First-principles data

YGe3 [Cmcm] was studied in DFT (r2SCAN), where its formation energy equals -0.47 eV per atom. NaVO3 [Pm] was studied in DFT (r2SCAN), where its formation energy equals -2.44 eV per atom. Measurements on NaVO3 (C2/c) find a formation enthalpy of -1150 kJ/mol. K2SrP4O12 [I-4] was studied in DFT (r2SCAN), where its formation energy equals -2.60 eV per atom. ThReAl [Imm2] was studied in r²SCAN+rVV10, where its formation energy equals -0.29 eV per atom. Pd3CdTl2 [P6/mmm] (ISPIN = 1) was studied in DFT (r2SCAN), where its formation energy equals -0.27 eV per atom. Within DFT (r2SCAN), SrLaAl4 [Immm] is found to have a formation energy of -0.38 eV per atom. Ba2ScSbO6 [Fm-3m] was studied in hybrid DFT (HSE06), where its formation energy equals -2.77 eV per atom. Cs3SbS2F4 [Cm] was studied in r²SCAN+rVV10, where its formation energy equals -2.14 eV per atom. Within DFT (r2SCAN), TcRu2 [P63/mmc] is found to have a formation energy of -0.06 eV per atom. Ta4CN3 [P-6m2] was studied in DFT (r2SCAN), where its formation energy equals -1.13 eV per atom. CaBeC [P4/nmm] was studied in r²SCAN+rVV10, where its formation energy equals -0.12 eV per atom. BeHI [Cmc2_1] was studied in r²SCAN+rVV10, where its formation energy equals -0.39 eV per atom. La2Cd [I4/mmm] was studied in DFT (r2SCAN), where its formation energy equals -0.26 eV per atom. Within r²SCAN+rVV10, CuFeSe2 [Pna2_1] is found to have a formation energy of -0.33 eV per atom. Within r²SCANh, BeClF [Cc] is found to have a formation energy of -2.57 eV per atom. YFe6Al6 [Immm] was studied in DFT (r2SCAN), where its formation energy equals -0.33 eV per atom. Within optB88-vdW, YPd2Sn [Fm-3m] is found to have a formation energy of -0.81 eV per atom. Within DFT (r2SCAN), GdIrBeH2 [P6_3/mmc] is found to have a formation energy of -0.61 eV per atom. Within DFT-PBE, Mg4Mo3O13 [P-43m] (ISPIN = 1) is found to have a formation energy of -2.27 eV per atom. Within hybrid DFT (HSE06), In2S3 [Imm2] is found to have a formation energy of -0.65 eV per atom. In the lab, In2S3 (I41/amd) shows a formation enthalpy of -85 kcal/mol (298 K). Within r²SCAN+U, Cs9Mn5F24 [Pmmm] is found to have a formation energy of -2.97 eV per atom. CuMnSe2 [Pna21] was studied in r²SCAN+rVV10, where its formation energy equals -0.52 eV per atom. TlC3F [P-3m1] was studied in r²SCAN+rVV10, where its formation energy equals -0.71 eV per atom. γ-Ag2WO4 was studied in hybrid DFT (HSE06), where its formation energy equals -1.26 eV per atom. In the lab, Ag2WO4 (phase not stated) shows a formation enthalpy of -221.2 kcal/mol (298 K).